Calculated properties

At the r²SCAN+D3 level, chalcopyrite copper indium ditelluride shows an effective isotropic shear modulus μ of 22.0 GPa, a polycrystalline Young's modulus E of 57.8 GPa, a ν_iso of 0.314, a C11 of 70.0 GPa, a C12 of 43.2 GPa and a C13 of 42.4 GPa. In the lab, it shows a Young's modulus of 64 GPa (chalcopyrite, ultrasound) and a Poisson's ratio of 0.313.
At the HSE06 level, Ba4MgTeO8 (space group Cmmm) shows a computed E_g^dir of 3.96 eV.
According to SCAN+rVV10, the (110) surface of ScPt2In (space group No. 123) (thickness t = 7.3 Å) (remark: doubtful: it includes the strain energy of another functional's geometry) has a surface energy σ of 1.18 J/m².
According to r²SCAN, thallium dihydrogen arsenate (TlH2AsO4) (space group No. 43) has a principal component of the electric field gradient at the arsenic site of -8.34 ×10²¹ V/m², an asymmetry parameter η of the As EFG tensor of 0.53, an As quadrupolar coupling constant C_Q (absolute value) of 62.7 MHz and a highest NQR transition frequency for As of 32.8 MHz.
At the PBEsol level, AgSeO3 (space group No. 11) shows a VRH shear modulus G of 36.39 GPa, a Young's modulus (Voigt–Reuss–Hill average) of 95.44 GPa, a Voigt-Reuss-Hill Poisson ratio ν_VRH of 0.311, a polycrystalline longitudinal sound velocity of 4.545 km/s and a polycrystalline shear wave velocity of 2.379 km/s.
At the r²SCAN+rVV10 level, C6H6Br2Cl2CuN4 (space group No. 14) shows a magnetic moment per atom of 0.05 μB/atom.
At the r²SCAN level, Ca8Mg2Zn (space group No. 12) shows an absorptive part of the interband relative permittivity at 0.5 eV of 79, an absorptive part of the interband relative permittivity at 0.75 eV of 36, an absorptive part of the interband relative permittivity at 1 eV of 23, an absorptive part of the interband relative permittivity at 1.25 eV of 15, an absorptive part of the interband relative permittivity at 1.5 eV of 8.6 and an absorptive part of the interband relative permittivity at 2 eV of 5.1.
According to v2-sregTM, MnPt7 (space group No. 139) has a computed energy band gap of 0.00 eV.
At the r²SCAN+rVV10 level, MgGa2Te4 (space group No. 121) (for T = 300 K) shows a median speed of the phonons responsible for heat conduction along the easiest heat-flow direction of 1.3 km/s and a κ-weighted median phonon lifetime for transport along the most conductive direction of 29 ps.
At the r²SCAN level, tin at the indium position (Sn_In) in amorphous InGaZnO4 (mean over sites, Fermi level at the valence band's top, against grey Sn and tetragonal In) (remark: the same calculation in HSE06 failed its lab check; a learned potential made the glass; only 2 of 6 sites gave a value) shows a formation energy for q = 0 of 1.32 eV.
According to r²SCAN, SrIrPd2Al4 (space group No. 166) has an absorptive part of the interband relative permittivity at 0.5 eV of 21, an absorptive part of the interband relative permittivity at 0.75 eV of 29, an absorptive part of the interband relative permittivity at 1 eV of 17, an absorptive part of the interband relative permittivity at 1.25 eV of 16, an absorptive part of the interband relative permittivity at 1.5 eV of 24 and an absorptive part of the interband relative permittivity at 2 eV of 12.
At the r²SCAN level, MgHf2MnIr2Al2 (space group No. 115) shows a magnetic moment per atom of 0.00 μB/atom.
At the r²SCAN+U shifted to the HSE06 gap level, NaFeF6 (space group No. 102) shows a long-wavelength refractive index of 1.67, a high-frequency relative permittivity of 2.80, a n at 589 nm of 1.73, a long-wavelength birefringence of 0.012, an optical anisotropy Δn (589 nm) of 0.013 and a reciprocal dispersive power of 15.
At the r²SCAN+rVV10 level, Tl2AgNbS4 (space group No. 70) shows a density of 5.77 g cm⁻³.
At the r²SCAN+rVV10 level, Nd4Sb3 (space group I-43d) shows a colour parameter L* of 65, an a* coordinate in CIELAB color space of 5, a color parameter b* of -4 and a chroma C* of 7.
At the r²SCAN level, Fe3Ni13 (space group No. 38) shows a plasma energy ħω_p of 5.70 eV, an rms electron group velocity at E_F of 3.87 ×10⁵ m/s, a λ × ρ_0 of 9.65 ×10⁻¹⁶ Ω m², a minimum plasma frequency of 5.45 eV, a maximum plasma frequency of 5.99 eV and a resistivity–mean free path product along the best axis of 7.98 ×10⁻¹⁶ Ω m².
At the PBEsol level, K2TeI4 (space group No. 139) shows a static k value of 8.7.
At the r²SCAN level, Mg2AgZn6 (space group No. 12) shows a minimum Zn–Zn interatomic distance of 2.52 Å, a shortest Ag–Zn distance of 2.60 Å and a shortest Mg–Zn distance of 2.85 Å.
According to r²SCAN, Sn on diamond(001) has an energy per unit interface area of 4.28 J/m².
At the r²SCAN level, La3YMg4 (space group P4/mmm) shows a bandwidth of hyperbolic dispersion of 0.00 eV and an average interband dielectric loss factor ε″ over the 800–2500 nm band of 34.
According to r²SCAN, BaMg2AgSi (space group No. 107) has a R(450 nm) of 54 %, a R(550 nm) of 58 %, a R(633 nm) of 50 % and a R(650 nm) of 50 %.
According to r²SCAN+rVV10, the monoclinic PbTi3O7(100)/tetragonal Ga2AsP(100) [zincblende (110)] interface has a work per unit area to separate the interface into two free surfaces of 1.02 J/m², a d_min (film–substrate) of 1.84 Å and an interface dipole Δ of -0.96 eV.
At the r²SCAN level, LaY3 (space group No. 194) shows a (ρλ)_max (worst transport axis) of 33.4 ×10⁻¹⁶ Ω m² and a current spin polarization of 1 %.
At the r²SCAN level, SmZn5 (space group No. 191) shows a dimensionless electron–phonon coupling (EPC) strength λ of 0.46, a partial λ of the lowest three phonon branches relative to λ_tot of 42 %, a superconducting transition temperature neglecting 4f magnetic moments of 0.55 K, an anisotropic superconducting T_c neglecting 4f magnetic moments of 0.63 K, a McMillan superconducting critical temperature in the absence of 4f moments of 0.63 K and an Allen–Dynes T_c neglecting 4f magnetic moments of 0.64 K.